First-principles data

NaLi2RuF6 (R3) / r²SCAN / site moments (Ru) 0.65 μB
Na3Ce3GeS8 (R-3m) / r²SCAN+rVV10 / site moments (Ce) 0.40 μB
Hf4FeSi (P4/mcc) / r²SCAN / site moments (Hf) -0.15 μB / site moments (Fe) 2.10 μB
Ti4Ir2Pt3 (C2/m) / r²SCAN / site moments (Ir) -0.03 μB
MnFeCoGa (Pmmm) / r²SCAN / site moments (Mn) 3.24 μB / site moments (Fe) 2.66 μB / site moments (Co) 1.82 μB / site moments (Ga) -0.15 μB [expt.: MnFeCoGa (alloy, F-43m): ordered moment 0.85 μB (for Co, 295 K, XMCD sum rules)]
Ba6Co2ON6 (R-3) / r²SCAN / site moments (Ba) 0.03 μB / site moments (Co) 1.48 μB / site moments (O) 0.03 μB / site moments (N) 0.19 μB